Compound; Space group; Case; Functional; Remark; Result; experimental value
Sb2S2Se; R-3m, no. 166; ε_biax = -0.75% in the (0001) plane; PET-MAD-S 1.6+D3(BJ) (machine-learned potential); -; volume per atom 25 Å³ per atom; -
Pt2ZnGa3; Pmc21; -; r²SCAN; -; "ε1 at 633 nm 3.1; dielectric loss factor ε″ at 633 nm wavelength 21"; -
ThRh2; P63/mmc; holes; HSE06 with spin–orbit coupling; -; "Seebeck coefficient S at T = 600 K and doping concentration 1e+18 cm⁻³ 9 μV K⁻¹; Seebeck coefficient S at T = 600 K and doping concentration 1e+19 cm⁻³ 9 μV K⁻¹; Seebeck coefficient S at T = 600 K and doping concentration 1e+20 cm⁻³ 11 μV K⁻¹; Seebeck coefficient S at T = 600 K and doping concentration 1e+21 cm⁻³ 26 μV K⁻¹"; -
Y6CuTe5; C2/m; -; r²SCAN+rVV10; -; "plasma frequency 2.33 eV; Fermi velocity vF (rms) 4.55 ×10⁵ m/s; resistivity–mean free path product (ρλ) 42.1 ×10⁻¹⁶ Ω m²; lowest plasma frequency ωp 2.20 eV; ωp,max 2.39 eV; ρλ along the most favorable axis 39.4 ×10⁻¹⁶ Ω m²"; -
CsYTe3O8; R-3, no. 148; -; r²SCAN; -; formation energy from the elements -1.8 eV atom⁻¹; -
Hf2IrAl5; C2/m, no. 12; -; PET-OMat-S (machine-learned potential); -; "Voigt–Reuss–Hill shear modulus 46.31 GPa; Young's modulus E in the Hill approximation 123.1 GPa; ν_VRH 0.329; longitudinal sound velocity vl (polycrystalline) 4.693 km/s; polycrystalline shear wave velocity 2.371 km/s; Debye characteristic temperature from elastic data 306.4 K"; -
C4H3N3; Pc; -; r²SCAN+D4; -; volume per atom 10 Å³ per atom; volume = 10.74 Å³/atom (158 K, diffraction)
MgBi2; C2/m, no. 12; -; r²SCAN+rVV10; -; "L* value 86; CIELAB red-green coordinate a* 0.00; CIELAB b* -1; C*ab 1"; -
Mn2VGa; Fm-3m, no. 225; -; r²SCAN; -; position of the strongest Raman peak 191 1/cm; -
Nb3Co8Ni; P3m1, no. 156; at 12 GPa; GGA-PBEsol; -; "D(E) averaged from about 0.4 eV below to about 0.4 eV above EF 1.238 states/eV per atom; spin polarisation of the electronic states near the Fermi level -3.49 %; highest spin moment of any atom 0.382 Bohr magnetons"; -
Ca2Rh3IrGe4; P-4m2, no. 115; -; r²SCAN; -; "dNN(Ir–Ge) 2.44 Å; dNN(Rh–Ge) 2.44 Å; dNN(Ca–Ge) 3.21 Å"; -
ScBi4Se7; P-3m1; -; DFT-LDA; -; D(E) averaged from about 0.4 eV below to about 0.4 eV above EF 0.479 states/eV per atom; -
Cs2TlVSe4; I-42m, no. 121; -; r²SCAN+rVV10; -; "mean Cs Bader volume 36.5 Å³; mean Tl Bader volume 33.5 Å³; mean V Bader volume 11.1 Å³; mean Se Bader volume 39.6 Å³"; -
hexagonal Cr2AlC(10-10) grown on cubic TiNiSn(110); -; -; r²SCAN+rVV10; -; "shortest interatomic distance across the interface 1.99 Å; interfacial dipole shift 0.0694 eV"; -
Ba2LaWO6; C2/m, no. 12; -; r²SCAN+U; -; "E above hull 29 meV atom⁻¹; D_calc 7.17 g/cc"; -
Sr2GaSiP; P21/m, no. 11; -; r²SCAN+rVV10; -; "elastic constant C11 66.1 GPa; elastic constant C12 20.0 GPa; elastic constant C13 27.5 GPa; elastic constant C22 113 GPa; elastic constant C23 20.6 GPa; elastic constant C33 66.3 GPa"; -
ferroelectric orthorhombic HfO2; -; hafnium vacancy; r²SCAN; "v_Hf(-4) may not be converged; v_Hf can rearrange into a lower defect"; metastable trap level Et − Ev (-3/-4) 1.10 eV; -
Mg14SiSb; P-6m2, no. 187; -; r²SCAN; -; "dNN(Mg–Si) 3.06 Å; first-neighbor distance r(Mg–Mg) 3.08 Å; dNN(Mg–Sb) 3.13 Å"; -
As2Se2S; C2/m, no. 12; substitutional tin on the arsenic site, Wyckoff 4i, x = 0.11, y = 0, z = 0.42, growth conditions giving the defect its lowest formation energy; r²SCAN+rVV10 with HSE06 band edges; -; formation energy with the Fermi level at midgap 0.32 eV; -
Rb3Ca2NpS6; C2/m; -; r²SCAN+rVV10; -; "mean Rb Bader volume 27.5 Å³; mean Ca Bader volume 13.6 Å³; mean Np Bader volume 18.3 Å³; mean S Bader volume 33.4 Å³"; -
BaCaZn10; Pmmm, no. 47; -; r²SCAN; -; density of states at the Fermi energy 0.34 per eV per atom; -
Al2SiTe; I-42d, no. 122; -; r²SCAN+rVV10; -; "BTE-calculated LTC along the a axis at 300 K using r2SCAN 16.66 W/(m·K); lattice thermal conductivity along the b axis at 300 K (BTE, r2SCAN) 16.66 W/(m·K); lattice thermal conductivity κL in the c direction at 300 K from the phonon BTE with the r2SCAN functional 14.97 W/(m·K); Λ50 at 300 K (phonon BTE, r2SCAN) 194.2 nm; isotropic average of the lattice thermal conductivity tensor at 300 K without isotopic disorder (phonon Boltzmann equation, r2SCAN meta-GGA) 16.91 W/(m·K); proportion of heat-carrying phonon scattering due to four-phonon interactions in an r2SCAN BTE calculation at 300 K 8.1 %"; -
WMoC2; Imm2, no. 44; -; r²SCAN; -; "electric field gradient Vzz at W 10.7 ×10²¹ V/m²; EFG asymmetry parameter η at the W site 0.33; electric field gradient Vzz at Mo -4.04 ×10²¹ V/m²; EFG asymmetry parameter η at the Mo site 0.62; magnitude of the Mo quadrupole coupling constant 2.15 MHz; highest Mo NQR frequency 0.605 MHz"; -
BaTi4O9; Pmmn, no. 59; T = 300 K; r²SCAN; -; "median group velocity vg of the heat carriers in the direction of maximum thermal conductivity 2.1 km/s; median relaxation time τ of the heat carriers in the direction of maximum thermal conductivity 0.73 ps"; -
SrTi2O5; C2, no. 5; -; r²SCAN; -; "D_calc 4.47 g/cc; E_compound − E_competing phases 11 meV atom⁻¹; cohesive energy 6.57 eV atom⁻¹"; -
HfZn3Ga3; P4/mmm, no. 123; -; r²SCAN; -; volume per atom 17 Å³ per atom; -
Sc2Rh2Zn; C2/c, no. 15; -; r²SCAN; -; elastic constant C46 15.1 GPa; -
Hf3Al7; C2/m; -; r²SCAN; -; ρλ along the worst axis 17.7 ×10⁻¹⁶ Ω m²; -
non-crystalline 76.3HfO2·16.1ZrO2·7.5Nb2O5; -; -; r²SCAN; a learned potential made the glass; εs 21.746; -
K3Ce2NpSe6; C2/m, no. 12; -; HSE; -; computed Eg^dir 2.29 eV; -
AgInSn; C2/m, no. 12; -; DFT-LDA; -; D(E) averaged from about 0.2 eV below to about 0.2 eV above EF 0.451 states/eV per atom; -
SrAl2O(BO3)2; R-3c, no. 167; -; r²SCAN; -; "E above hull 22 meV atom⁻¹; cohesive energy 6.50 eV atom⁻¹; D_calc 2.73 g/cc"; -